Computed values

r2SCAN run on Ba2CaAlSn2 (Ibam, No. 72) finished: intensity reflection coefficient at 450 nm = 49 %, intensity reflection coefficient at 550 nm = 49 %, intensity reflection coefficient at 633 nm = 46 %, intensity reflection coefficient at 650 nm = 45 %
r2SCAN+rVV10 run on LuICl2 (C2/m, No. 12) finished: electric field gradient V_zz at Lu = -4.40 ×10²¹ V/m², quadrupole asymmetry parameter for lutetium = 0.17, absolute value of the nuclear quadrupole coupling constant of lutetium = 371 MHz, maximum lutetium nuclear quadrupole resonance (NQR) frequency = 79.3 MHz, electric field gradient V_zz at I = -16.8 ×10²¹ V/m², quadrupole asymmetry parameter for iodine = 0.14
LDA run on diopside (CaMgSi2O6) (remark: of the electrons alone, at long wavelengths) finished: index of refraction (n) = 1.75, optical anisotropy Δn = 0.0413; vs expt.: refractive index = 1.695 (powder, white light), size of the birefringence = 0.029 (diopside, single crystal, natural gem mineral)
r2SCAN run on Nb2Ru2SbAs (Pm, No. 6) finished: number of 4d electrons per niobium atom in filled states = 4.1, occupied Nb 4d band centre relative to the VBM = -2.26 eV, number of 4d electrons per ruthenium atom in filled states = 7.5, occupied Ru 4d band centre relative to the VBM = -2.54 eV, number of 5s electrons per antimony atom in filled states = 1.4, occupied Sb 5s band centre relative to the VBM = -10.29 eV
PBEsol run on RbBaSb (F-43m) (remark: doubtful) finished: static dielectric constant κ = 9.9
sX-LDA run on K4AgCl5 (I4), (110) surface, 13.5 Å film finished: computed direct band gap = 4.598 eV
GW (G0W0@r2SCAN) run on KTbGeS4 (P21) (remark: 4f levels left out) finished: computed min. direct gap = 4.30 eV, Z_VBM = 0.78, CBM quasiparticle weight Z = 0.80
r2SCAN + spin-orbit coupling run on SnGe2O6 (C2/c), holes finished: absolute Seebeck coefficient S(T = 900 K) at doping level N = 1e+18 cm⁻³ = 829 μV/K, absolute Seebeck coefficient S(T = 900 K) at doping level N = 1e+19 cm⁻³ = 631 μV/K, absolute Seebeck coefficient S(T = 900 K) at doping level N = 1e+20 cm⁻³ = 433 μV/K, absolute Seebeck coefficient S(T = 900 K) at doping level N = 1e+21 cm⁻³ = 240 μV/K